r2SCAN+rVV10 gives triclinic MnC12N4H8Se2Cl2 (P-1) a vibrational entropy at 50 K of 52 J/(mol K), a vibrational entropy at 100 K of 133 J/(mol K), a vibrational entropy at 200 K of 273 J/(mol K), a vibrational entropy at 298 K of 389 J/(mol K), a vibrational entropy at 600 K of 679 J/(mol K) and a vibrational entropy at 1000 K of 963 J/(mol K). r2SCAN+rVV10 gives trigonal CrIn2Te4 (P-3m1) a vibrational entropy at 50 K of 68.6 J/(mol K), a vibrational entropy at 100 K of 148.4 J/(mol K), a vibrational entropy at 200 K of 254.8 J/(mol K), a vibrational entropy at 298 K of 322.0 J/(mol K), a vibrational entropy at 600 K of 441.7 J/(mol K) and a vibrational entropy at 1000 K of 530.6 J/(mol K). r2SCAN+rVV10 gives monoclinic SnBaS2 (Pm) a vibrational entropy at 50 K of 22.8 J/(mol K), a vibrational entropy at 100 K of 59.6 J/(mol K), a vibrational entropy at 200 K of 115.6 J/(mol K), a vibrational entropy at 298 K of 152.4 J/(mol K), a vibrational entropy at 600 K of 220.0 J/(mol K) and a vibrational entropy at 1000 K of 270.8 J/(mol K). r²SCAN gives tysonite lanthanum trifluoride (LaF3) (P-3c1) a vibrational entropy at 50 K of 9.2 J/(mol K), a vibrational entropy at 100 K of 31.2 J/(mol K), a vibrational entropy at 200 K of 75.2 J/(mol K), a vibrational entropy at 298 K of 108.4 J/(mol K), a vibrational entropy at 600 K of 174.0 J/(mol K) and a vibrational entropy at 1000 K of 224.0 J/(mol K). As measured, it has a standard entropy of 107 J/(mol K) (298.15 K, calorimetric value). r²SCAN predicts that monoclinic CsC2N5 (C2/c) has a vibrational entropy at 50 K of 36.8 J/(mol K), a vibrational entropy at 100 K of 82.4 J/(mol K), a vibrational entropy at 200 K of 141.6 J/(mol K), a vibrational entropy at 298 K of 184.0 J/(mol K), a vibrational entropy at 600 K of 279.2 J/(mol K) and a vibrational entropy at 1000 K of 365.6 J/(mol K). r²SCAN gives cubic Cr4GaNiS8 (F-43m) a vibrational entropy at 50 K of 17 J/(mol K), a vibrational entropy at 100 K of 77 J/(mol K), a vibrational entropy at 200 K of 220 J/(mol K), a vibrational entropy at 298 K of 333 J/(mol K), a vibrational entropy at 600 K of 560 J/(mol K) and a vibrational entropy at 1000 K of 735 J/(mol K). r²SCAN gives orthorhombic Cu2SiSeS2 (Imm2) a vibrational entropy at 50 K of 21.0 J/(mol K), a vibrational entropy at 100 K of 61.8 J/(mol K), a vibrational entropy at 200 K of 130.8 J/(mol K), a vibrational entropy at 298 K of 181.2 J/(mol K), a vibrational entropy at 600 K of 279.0 J/(mol K) and a vibrational entropy at 1000 K of 354.0 J/(mol K). r²SCAN predicts that CdZn7Se8 (F-43m) has a vibrational entropy at 50 K of 82 J/(mol K), a vibrational entropy at 100 K of 222 J/(mol K), a vibrational entropy at 200 K of 445 J/(mol K), a vibrational entropy at 298 K of 592 J/(mol K), a vibrational entropy at 600 K of 864 J/(mol K) and a vibrational entropy at 1000 K of 1066 J/(mol K).